According to DFT (r2SCAN), LiZn2SbSe4 in I-42m has a volume of 26 Å³ per atom.
According to DFT (r2SCAN), the (0001) surface of hexagonal Ba2PtCu in P63/mmc, No. 194 (remark: on (0001), next to Ba, Cu and Pt) has a barrier to splitting adsorbed N2 in r2SCAN of 2.37 eV, a barrier to splitting gaseous N2 in r2SCAN of 2.08 eV, an energy of N2's fragments side by side in r2SCAN of 1.66 eV and a transition-state energy for splitting N2 in r2SCAN of 2.079 eV.
At the DFT (r2SCAN) level, monoclinic Y8In2Ga in C2/m, No. 12 shows a mean Bader charge (Y) of 1.01 e, a mean Bader charge (In) of -2.54 e and a mean Bader charge (Ga) of -2.78 e.
At the DFT-PBEsol level, L10 iron platinum in P4/mmm, No. 123 shows a volume of 13 Å³ per atom. Experimentally, it has a volume of 13.80 Å³/atom (diffraction).